Calculated properties

At the MACE-MPA-0+D3(BJ) (machine-learned potential) level, AsNbO4 in #2 shows a G_VRH of 39.22 GPa, a modulus of elasticity (Hill average) of 93.19 GPa, a Hill-averaged Poisson ratio of 0.188, a polycrystalline longitudinal elastic wave velocity vl of 4.674 km/s, an aggregate shear-wave velocity VS of 2.897 km/s and a Debye temperature derived from elastic moduli of 397.2 K.

According to a Pourbaix diagram (r2SCAN, with tabulated energies of ions and oxides), RuRh4Ga5 in #12 (pH: 0, window: potential) has a ΔG_pbx (pH 0, 0 V) of 0.32 eV per atom, a fraction of non-O, non-H atoms dissolved or released as gas at pH 0 and 0 V of 50 %, a V(O-containing solid products)/V(parent) at pH 0, E = 0 V of 0.0, a minimum electrode potential for stability in water at pH 0 of -1.00 V and an upper potential limit of stability in water at pH 0 of -0.34 V.